We ran r2SCAN+rVV10 on Nb3Se8Zr in R-3m, no. 166 and found that its density of states within about 0.4 eV of the Fermi energy is 0.510 states/eV per atom.
When IrO8Ru3 in Immm, no. 71 is calculated with r2SCAN meta-GGA, the unsigned on-site spin magnetic moment (Ru, w/ SOC) is 0.62 Bohr magnetons, the unsigned on-site spin magnetic moment (Ir, w/ SOC) is 0.13 Bohr magnetons and the total spin magnetic moment with spin-orbit coupling is 0.67 μB per formula unit.
We ran r2SCAN+rVV10 on perovskite GaGdO3 and found that its magnetic moment is 0.00 Bohr magnetons per atom.
We ran PET-MAD, harmonic, on a structure that the potential relaxed and DFT didn't on BaO5Sn2 in Pbam, no. 55 and found that its lowest zone-center optical phonon frequency (MLIP, imaginary shown as negative) is 76 cm⁻¹, its maximum phonon frequency at Γ from a machine-learned interatomic potential (no NAC) is 687 cm⁻¹, its lowest phonon frequency at cell-doubling wavevectors from a machine-learning potential (negative if imaginary) is 51 cm⁻¹, its frequency of the most unstable phonon mode with a machine-learned interatomic potential (negative, or 0 if all modes are stable) is 0 cm⁻¹, its highest phonon wavenumber calculated with a machine-learning force field is 715 cm⁻¹ and its mean phonon frequency ⟨ω⟩ (MLIP) is 331 cm⁻¹.
We ran r2SCAN+rVV10 shifted to the HSE06 gap on SrTe3 in P-421m, no. 113 and found that its calculated offset of the absorption onset above the band gap is 0.31 eV, its energy at which direct absorption first reaches 10 per micrometre is 1.96 eV, its α_dir(589 nm) is 20 per μm and its theoretical maximum power conversion efficiency of a 0.5 μm thick solar cell from direct absorption is 23.5 %.
In the lab, AgAl (R-3m) shows a volume of 17.18 Å³/atom (diffraction). We ran DFT (PBEsol) on AgAl in P213 and found that its mean atomic volume is 16.4 Å³ per atom.
When CaIn4Pd2Y in Amm2, no. 38 is calculated with r2SCAN meta-GGA, the formation energy is -0.73 eV/atom.
We ran r2SCAN+U on O4PuRb2Sr in P2/m, no. 10 and found that its energy above the hull (EAH) is 0.0 meV/atom and its theoretical density is 6.33 g/cm³.
We ran r2SCAN meta-GGA on NbP2Ti in P-3m1, no. 164 and found that its Ti-3d N(E_F) per eV per Ti atom is 1.30, its Nb-4d N(E_F) per eV per Nb atom is 0.94 and its P-3p N(E_F) per eV per P atom is 0.075.
We ran r2SCAN+U on O5Ti4 in I4/m, no. 87 and found that its 1D u_rms(Ti) at 0 K is 0.039 Å and its 1D u_rms(O) at 0 K is 0.052 Å.
When Au2CuLa in I4/mmm, no. 139 is calculated with r2SCAN meta-GGA, the density of states within about 0.2 eV of the Fermi energy is 0.393 states/eV per atom and the average Fermi velocity is 6.798 10⁵ m/s.
When substitutional antimony on the germanium site in β-GeS2 in P21/c, no. 14 (site 4e at 0.34 0.5 0.7) is calculated with r2SCAN+rVV10 with HSE06 band edges, the full width at half maximum of the emission band at 300 K for electron capture at charge +1 is 0.48 eV.
We ran r2SCAN meta-GGA on orthorhombic GaLiSe2 and found that its static dielectric constant ε_0 is 8.0.
We ran r2SCAN meta-GGA on Ag2Ba3InSr3 in P-62m, no. 189 and found that its plasma energy is 1.71 eV, its Fermi-surface rms average of v_F is 2.20 ×10⁵ m/s, its figure of merit ρ_0λ is 40.1 ×10⁻¹⁶ Ω m², its plasma frequency along the direction where it is lowest is 1.67 eV, its maximum plasma frequency is 1.79 eV and its ρλ product along the best axis is 37.2 ×10⁻¹⁶ Ω m².
When the (120) surface of Ga5As3S3 in Pna21 is calculated with r2SCAN+rVV10, the specific surface energy is 0.73 J/m².
When MnPbPd2 in Fm-3m, no. 225 (+1.2% biaxial strain in the (001) plane) is calculated with DFT (PBEsol), the lowest Γ-point phonon frequency excluding acoustic modes (imaginary reported as negative) is 93.69 cm⁻¹.